DFT results

Compound  Space group  System  Method  Result  lab value
Li₃In  Fm3̄m  -  linear response in r2SCAN  electron-phonon coupling constant λ 0.56  -
half-Heusler TiNiSn  F-43m  -  DFT-PBE  net magnetic moment μ 0.00 μB/atom  -
Bi₂Ti₂PoS₄  P6̄m2  -  r2SCAN+D4, from the optical spectrum  Drude plasma frequency 5.82 eV  -
InAlN2  R3m  -  PBEsol on HSE06 bands + SOC  electron mobility (directional average, 300 K) 1212 cm2/V·s; ab-plane electron mobility μe at T = 300 K 1131 cm2/V·s; electron mobility along the c axis at 300 K 1372 cm2/V·s; average electron mobility in the strained plane at 300 K 1131 cm2/V·s; electron mobility μe normal to the strain plane at 300 K 1372 cm2/V·s; hole mobility μh at 300 K (averaged over directions) 48.77 cm2/V·s  -
Sn₂Ge  Fm3̄m  -  PET-OMAD-S (machine-learned potential)  mean atomic volume 26.8 Å^3/atom  -
antifluorite Mg₂C  -  -  DFT-r2SCAN  D_calc 2.53 g cm⁻³; formation energy with respect to competing phases 161 meV per atom; energy of cohesion 3.52 eV per atom  density = 2.503 g/cm³ (cubic)
RbS₃Cl  R3m  -  DFT-r2SCAN  mean atomic volume 31.0 Å^3/atom  -
NiAs-type PtSb  -  -  DFT-PBEsol  phonon-limited in-plane resistivity ρab at 300 K 15.66 μΩ-cm; c-axis ρe-ph at 300 K 20.64 μΩ-cm; electron-phonon coupling constant λ 0.615; electron mean free path at 300 K 6.695 nm  -
Na₂Zn₆O₇  C2/m  -  DFT-r2SCAN  net magnetic moment μ 0.00 μB/atom  -
NaLi4NbO5  P-1  -  DFT-r2SCAN  formation enthalpy -2.40 eV per atom  -
BP  Fmm2  -  DFT-HSE06  calculated E_gap 0.44 eV  BP (F-43m): band gap = 2.0 eV (298 K)
ErGa2  P6/mmm  -  r2SCAN, Reuss's bound at 300 K  Reuss bulk modulus KR at 300 K (r2SCAN) 78.4 GPa  -
zincblende BeS  F4̄3m  at 6 gigapascals  DFT-PBEsol  mean atomic volume 13.5 Å^3/atom  -
Cs₂TeSe₂  Immm  -  DFT-r2SCAN  formation enthalpy -0.99 eV per atom  -
Mg₃Ni₂₀P₆  Fm3̄m  -  DFT-r2SCAN  r.m.s. velocity on the Fermi surface 2.05 10⁵ m/s  -
ZnGeN₂  Pmc2₁  -  DFT-HSE06  mean atomic volume 11.3 Å^3/atom  ZnGeN2 (Pna21): volume = 11.40 Å³/atom (diffraction)